Formula	Symmetry	Method	Result	experimental value
Y2Co2SnSiC	Cm	DFT (r2SCAN)	energy above hull (E_hull) 103 meV atom⁻¹; cohesive energy per atom 5.29 eV per atom; Fermi-level density of states 0.49 per eV per atom; Sommerfeld constant without mass enhancement 8.19 mJ/(mol K²); ρ 6.37 g/cm3; ΔHf (incl. SOC) -0.538 eV per atom	-
BHf2Te	R-3m	DFT (r2SCAN)	energy above hull (E_hull) 66 meV atom⁻¹; cohesive energy per atom 6.09 eV per atom; Fermi-level density of states 0.39 per eV per atom; Sommerfeld constant without mass enhancement 3.64 mJ/(mol K²); ρ 10.88 g/cm3; ΔHf (incl. SOC) -0.792 eV per atom	-
nickel ditelluride (NiTe2)	P63mc	r2SCAN+rVV10	energy above hull (E_hull) 10 meV atom⁻¹; cohesive energy per atom 3.54 eV per atom; Fermi-level density of states 0.52 per eV per atom; Sommerfeld constant without mass enhancement 3.69 mJ/(mol K²); ρ 7.44 g/cm3; ΔHf (incl. SOC) -0.235 eV per atom	NiTe2 (P-3m1): Sommerfeld coefficient = 5.7 mJ/(mol K²) (at low temperatures, from the heat capacity, on a single crystal), formation enthalpy = -21 kcal/mol (298 K); NiTe2 (melonite, P-3m1): density = 7.73 g/cm³ (natural mineral, composition may vary towards NiTe)
NbNi	P4/mmm	PBEsol+DMFT	electronic specific heat coefficient 5.584 mJ/(mol K²)	-
spinel magnesium cobaltite (MgCo2O4)	-	first-order quasi-harmonic phonons in HSE06 (with r2SCAN's k-mesh correction)	coefficient of linear thermal expansion αL at 300 K, averaged over directions (HSE06 hybrid functional) 4.4 ×10⁻⁶ K⁻¹; average linear CTE (300–1000 K, HSE06) 6.2 ×10⁻⁶ K⁻¹; HSE06-calculated mean Grüneisen constant at 300 K 0.96; HSE06 thermal pressure coefficient at 300 K 2.82 MPa/K; HSE06 bulk modulus (Reuss average) at 300 K 214.0 GPa; HSE06 isobaric heat capacity at 300 K 116.9 J/(mol K)	-
A15 AuV3	-	PBEsol+DMFT	electronic specific heat coefficient 37.968 mJ/(mol K²)	-
GeLuTi	P4/nmm	PBEsol+DMFT	electronic specific heat coefficient 6.684 mJ/(mol K²)	-
orthorhombic EuNbO3	-	DFT (r2SCAN)	energy above hull (E_hull) 22 meV atom⁻¹; cohesive energy per atom 6.49 eV per atom; Fermi-level density of states 0.33 per eV per atom; Sommerfeld constant without mass enhancement 3.90 mJ/(mol K²); ρ 7.51 g/cm3	-
Mg2O4Ta	Pnnm	PET-MAD, harmonic, at constant volume, on a structure that the potential relaxed and DFT didn't	harmonic heat capacity at 298 K by a learned potential 130.9 J/(mol K)	-
Th6Mn23-type Fe23Zr6	-	r2SCAN, quasi-harmonic to first order, at constant pressure, with the electrons' part, if any	constant-pressure heat capacity Cp at 300 K computed with the r2SCAN functional 684 J/(mol K)	-
NbFe4Ir	F-43m	DFT (r2SCAN)	energy above hull (E_hull) 67 meV atom⁻¹; cohesive energy per atom 5.50 eV per atom; Fermi-level density of states 0.98 per eV per atom; Sommerfeld constant without mass enhancement 13.92 mJ/(mol K²); ρ 10.82 g/cm3; ΔHf (incl. SOC) -0.134 eV per atom	-
La3Zn3Si	Imm2	DFT (r2SCAN)	energy above hull (E_hull) 59 meV atom⁻¹; cohesive energy per atom 3.44 eV per atom; Fermi-level density of states 0.73 per eV per atom; Sommerfeld constant without mass enhancement 12.04 mJ/(mol K²); ρ 5.91 g/cm3	-